First-principles data

Q: What does HSE06 give for Ca3Cr2Ti3O12 (Ia-3d)?
A: The largest absolute integrated magnetization in any Cr atomic sphere is 2.47 μ_B.

Task: estimate the HSE06+D3 result for CdTe (Pa-3).
Answer: HSE06 bulk modulus 46 GPa, modulus of rigidity from HSE06 18 GPa, HSE06 Young's modulus 49 GPa, average acoustic velocity 1.87 km s⁻¹ and lowest shear modulus over all planes and directions 16.4 GPa
Measurements on CdTe (F-43m) find a shear modulus of 14 GPa (polycrystal, 298 K) and a Young's modulus of 38.4 GPa. Measurements on CdTe (zincblende, F-43m) find a bulk modulus of 42 GPa (powder, high-pressure XRD).

Q: What does r2SCAN + spin-orbit coupling give for LiBiSe2 (R-3m)?
A: The energy separation of the spin-split valence bands is 0.00 meV, the valence-band spin-splitting coefficient α is 0.00 eV Å, the conduction band spin-splitting energy is 0.00 meV and the conduction-band spin-splitting coefficient α is 0.00 eV Å.

Q: What does r2SCAN give for the ZrO2/Sc3Mg interface (remark: a learned potential made the glass)?
A: The work function of the separated electrode is 3.21 eV and the ideal work of separation with unrelaxed surfaces is 4.27 J/m^2.